First-principles data

wurtzite beryllium monoxide
functional: SevenNet-0 (machine-learned potential)
mean atomic volume: 7.0 Å3/atom
observed: volume 6.90 Å³/atom (diffraction)

Al23VTe12S24 [P1]
functional: r2SCAN
mean atomic volume: 25.9 Å3/atom

Fe3Cu [Cmmm]
functional: r2SCAN
mean atomic volume: 11.7 Å3/atom

ScPt2Al4 [Pnma]
functional: r2SCAN
mean atomic volume: 16.6 Å3/atom